Laboratory data

Measurements on LiBH8N2 (Cc, 96 atoms per cell, 298 K, diffraction) yield a unit-cell volume of 821 Å³.
Measurements on Pt (Fm-3m, 4 atoms per cell) yield a unit-cell volume of 61 Å³.
Measurements on CaSi2B2O8 (Pnma, 52 atoms per cell, diffraction) yield a unit-cell volume of 544 Å³.
Measurements on CsCl (rock-salt, Fm-3m, Z = 4) yield a unit-cell volume of 348 Å³.
Measurements on ZrPdGe (Pnma, 12 atoms per cell, quoted from experiment) yield a unit-cell volume of 203 Å³.
By experiment, one obtains for Ni2SiO4 (spinel, Fd-3m, 56 atoms per cell, X-ray powder diffraction) a unit-cell volume of 520 Å³.
By experiment, one obtains for K2Hg7 (P-3m1, 9 atoms per cell, Rietveld refinement of powder diffraction data) a unit-cell volume of 251 Å³.
Measurements on VFeMoO7 (P-1, 20 atoms per cell, 153 K, diffraction) yield a unit-cell volume of 286 Å³.
Measurements on V5Si3 (tetragonal, I4/mcm, Z = 4) yield a unit-cell volume of 423 Å³.
By experiment, one obtains for CaCO3 (R-3c, hexagonal axes, Z = 6, diffraction) a unit-cell volume of 368 Å³.
Measurements on UIr3 (Pm-3m, 4 atoms per cell, X-ray powder diffraction) yield a unit-cell volume of 66 Å³.
Measurements on BaSnO3 (cubic perovskite, Pm-3m, 5 atoms per cell) yield a unit-cell volume of 70 Å³.